Computed values

crystal	symmetry	system	experiment	method	calculated smallest valence-to-conduction band gap at the same k-point [eV]
RuN3O3Br	P63mc, No. 186	in the unit cell of FeN3O3Br	-	HSE06+D3	2.138
GaSH	P1, No. 1	-	-	DD-PBE0	3.922
CdZn3Se4	P-43m, No. 215	-	CdZn3Se4 (alloy, F-43m): band gap = 2.46 eV (film, 15 K, photoluminescence)	DD-r2SCANH	2.311
CaO2	Immm	(001) surface, 11.4 Å film	-	HSEsol	4.071